Simulation summary

AuIn5Te8 (P-42m), temperature: 300 | r²SCAN+rVV10 | lattice thermal conductivity along [001] at 300 K obtained by solving the BTE with r2SCAN force constants 0.41 W/m·K
MgAl$_{2}$P$_{3}$O$_{12}$ (Cc, No. 9) | r2SCAN | Al 3p partial density of states at the Fermi level per eV per Al atom 0.004 | P 3p partial density of states at the Fermi level per eV per P atom 0.005 | O 2p partial density of states at the Fermi level per eV per O atom 0.49
LuYO$_{4}$ (Cm, No. 8), nitrogen dopant on an oxygen site ($\mathrm{N_{O}}$), 2a site at (0.59, 0, 0.78) | r²SCAN with HSE06 band edges (remark: further charges may be stable) | spectral width of the emission at T = 300 K (e⁻ capture, initial q = 0) 0.73 eV
kagome iron monostannide(10$\bar{1}$0) surface, FeSn termination above Sn | r2SCAN | electron work function 4.38 eV; vs observed: FeSn (hexagonal kagome (alternating Fe3Sn and Sn2 layers), P6/mmm): work function 4.1 eV (film, (0001) face, secondary electron cut-off photoemission)
Y2SiS (I41/amd) | r2SCAN | magnetic moment 0.00 μB per atom
Ag$_{4}$Ca$_{2}$Sr$_{3}$ (C2/m, No. 12) | r2SCAN | ε′(633 nm) -8.7 | imaginary part of the relative permittivity at 633 nm 7.3
CoCrV$_{6}$ (Pm$\bar{3}$, No. 200) | r2SCAN | spectral reflectance R(λ) at 450 nm 63 % | spectral reflectance R(λ) at 550 nm 66 % | spectral reflectance R(λ) at 633 nm 69 % | spectral reflectance R(λ) at 650 nm 69 %
GaN–Ti$_{0.7}$Hf$_{0.3}$O$_{2}$ interface | r²SCAN with hybrid band edges (remark: a learned potential made the glass; this method failed a lab check: barrier for electrons) | electron tunneling barrier 0.823 eV
Cs2Au2SnS4 (Fddd), (001) surface, ending in CsAu over 2 S, from the bulk band edges | r²SCAN+rVV10 | VBM depth below vacuum 5.21 eV
Al$_{2}$GaN$_{3}$ (Immm, No. 71), (010) plane strained biaxially by -0.75% | evGW0@r²SCAN | calculated direct band gap 4.870 eV; vs observed: Al2GaN3 (alloy, P63mc): band gap 4.87 eV (film, optical transmittance and reflectance)
MgCu2-type Fe$_{2}$Zr | vdW-DF3-opt2 | a 6.964 Å; vs observed: a = 7.074 Å (C15 Laves, polycrystal, X-ray diffraction)
PaScMnO$_{6}$ (P312, No. 149) | HSE06 | calculated E$_{g}$^dir 3.75 eV | bandgap calculated with spin–orbit coupling (SOC) 3.59 eV
Ru$_{2}$Ca$_{3}$Ge$_{4}$ (C2/m, No. 12) | r2SCAN | average Bader volume per Ca atom 13.9 Å³ | average Bader volume per Ru atom 22.6 Å³ | average Bader volume per Ge atom 24.8 Å³
AlCdSbSe (R3m, No. 160), (0001) plane strained biaxially by -3% | r2SCAN | min. optical phonon freq. at Γ (imag. as negative) 42.79 cm⁻¹
Rh$_{3}$La$_{2}$Ca$_{2}$ (R$\bar{3}$m, No. 166) | r2SCAN | volume-normalised absorption cross-section of a small spherical particle in water over 400–700 nm 21 μm²/μm³ | volume-normalised absorption cross-section of a small spherical particle in water over 700–1350 nm 5.2 μm²/μm³
Zn$_{2}$Pt$_{2}$AgLa (Cccm, No. 66), keeping the LaAgPt$_{2}$Al$_{2}$ lattice | PBEsol (remark: without LO-TO splitting) | maximum zone-center phonon frequency (no LO-TO splitting) 262 cm⁻¹
calcium ferrite-type strontium scandate, scandium self-interstitial ($\mathrm{Sc_{i}}$) | r²SCAN with HSE06 band edges | number of unpaired electrons (q = +3) 0.00 | number of unpaired electrons (q = +2) 1 | number of unpaired electrons (q = +1) 0.00 | number of unpaired electrons (q = 0) 3
ReSrO$_{3}$ (C2/m, No. 12) | r2SCAN | m$_{h}$ at 5° to [001] 1.6 m_0 | hole eff. mass (b direction) 2.4 m_0 | hole eff. mass (5° from bc-plane normal) 17 m_0
GaAlS$_{2}$Te (P4$_{3}$, No. 78) | PBEsol | aggregate shear-wave velocity V$_{S}$ 2.282 km s⁻¹ | θ$_{D}$ from elastic constants 256.7 K
Tm$_{3}$As$_{2}$S$_{3}$ (I4/mmm, No. 139) | r²SCAN+rVV10, for the best-conducting or the mean polarisation (remark: above a zero of ε1 at 2.32 eV that is too damped to count) | lowest plasmon energy ħω_p (highest-conductivity or averaged polarization) 18.79 eV
NbSnTiO$_{6}$ (P$\bar{3}$1c, No. 163) | r²SCAN+U | calculated energy band gap 0.00 eV
SnAg$_{2}$SiTe$_{4}$ (Fmm2, No. 42) | HSE06 | calculated E$_{g}$^dir 0.88 eV | bandgap calculated with spin–orbit coupling (SOC) 0.69 eV | calculated minimum direct band gap with spin-orbit coupling 0.81 eV
C$_{14}$H$_{13}$NO$_{3}$S (P$\bar{1}$, No. 2) | r²SCAN+rVV10 | elastic stiffness constant C$_{44}$ 5.0 GPa | elastic stiffness constant C$_{55}$ 6.2 GPa | elastic stiffness constant C$_{66}$ 2.4 GPa | elastic stiffness constant C$_{14}$ -2.8 GPa | elastic stiffness constant C$_{15}$ -0.5 GPa | elastic stiffness constant C$_{16}$ 1.6 GPa
AuAgP$_{3}$ (C2/m, No. 12) | HSE06 + SOC | n$_{i}$(300 K) 1.3e+14 cm^-3 | n$_{i}$(600 K) 8.6e+16 cm^-3 | n$_{i}$(900 K) 1.1e+18 cm^-3